First-principles data

DFT (r2SCAN) gives ZnZr6Mg in Pm-3, cubic a volume of 22 Å³ per atom.
DFT (r2SCAN) gives Ti8ON4 in P-4m2 a calculated band gap of 0.0 eV.
Boltzmann equation in the hybrid HSE06 gives MnMg2BiO6 in P1, triclinic (temperature: 300) a mean width of the phonons, as a share of their frequency, at 300 K by the Boltzmann equation in HSE06 of 1.50 % and a share of the lattice thermal conductivity that is tunnelling between modes at 300 K by the Boltzmann equation in HSE06 of 4.00 %.
DFT (r2SCAN) gives Al2ZnSr2 in C2/m, monoclinic a plasma frequency of 2.79 eV, a rms Fermi velocity of 3.79 ×10⁵ m/s, a resistivity times mean free path of 26.1 ×10⁻¹⁶ Ω m², a lowest plasma frequency of 2.31 eV, a highest plasma frequency of 3.31 eV and a resistivity times mean free path along best axis of 18.8 ×10⁻¹⁶ Ω m².
hybrid DFT (HSE06) predicts that an oxygen-site vacancy (V_O) in Zn4B6O13 in I-43m, cubic (site 24g at 0.14 0.14 0.42) (remark: further charges may be stable) has a transition level above valence band (+2/0) of 3.72 eV and a transition level below conduction band (+2/0) of 1.76 eV.
r2SCAN+rVV10 predicts that TiZnBaSe4 in P4/nbm, tetragonal has a mean on site force constant (Ba) of 59 N/m, a mean on site force constant (Zn) of 98 N/m, a mean on site force constant (Ti) of 262 N/m and a mean on site force constant (Se) of 114 N/m.
r2SCAN with HSE06 band edges gives a fluorine-site vacancy (V_F) in Ho3LiGe2O8F2 in C2/c, monoclinic (remark: further charges may be stable) an emission width at 300 K (hole capture at charge 0) of 0.67 eV.
DFT (r2SCAN) gives Sr2Zn4SnGe3 in P-4m2 a unscreened plasma energy of free electrons of 4.76 eV, a least unscreened plasma energy over polarisations of 1.25 eV, a lowest plasmon of 13.27 eV, a sunlight absorbed by an opaque piece of 43 %, a daylight through a 10 nm film of 20 % and a width of hyperbolic range of 1.03 eV.
DFT (r2SCAN) predicts that Ga3Rh2RuSc3 in P-62m, hexagonal has a resistivity times mean free path along worst axis of 15.6 ×10⁻¹⁶ Ω m².
DFT (r2SCAN) predicts that Zr3MgN in Pmmm, orthorhombic has a plasma frequency of 3.24 eV, a rms Fermi velocity of 3.99 ×10⁵ m/s, a resistivity times mean free path of 20.0 ×10⁻¹⁶ Ω m², a lowest plasma frequency of 2.43 eV, a highest plasma frequency of 4.08 eV and a resistivity times mean free path along best axis of 13.3 ×10⁻¹⁶ Ω m².
r2SCAN with HSE06 band edges gives a zinc-for-copper substitution (Zn_Cu) in copper selenophosphate (Cu3PSe4) in I-42m, tetragonal (site 4d at 0 0.5 0.25, in the growth that favours it most) (remark: further charges may be stable) a formation energy with Fermi level in mid gap of 0.73 eV.
r2SCAN+rVV10 predicts that carbon (C) in Immm, orthorhombic has a mean electron mass of 1.00 electron masses. Measurements on C (diamond, Fd-3m) find an electron mass of 0.386 m_e (single crystal, conductivity, time-resolved cyclotron resonance).
DFT (r2SCAN) gives Yb2LaN3 in P4mm, tetragonal (remark: the magnetic order is undecided) a largest atomic moment of 0.83 μB, a magnetisation of 0.00 T and a size of the spin polarisation at Fermi level of 0.00 %.
DFT (r2SCAN) predicts that SnRuLa3 in Pm, monoclinic has a net spin moment (with spin-orbit coupling) of 0.44 μB per formula unit.
evGW0 predicts that perovskite strontium germanate has a calculated band gap of 2.8 eV. Experiment gives it a band gap of 2.7 eV (cubic perovskite).
DFT (r2SCAN) gives Cu4Zr3Si4 (001) in Immm, orthorhombic (Zr-terminated, with 2 Cu beneath) a work function of 3.7 eV.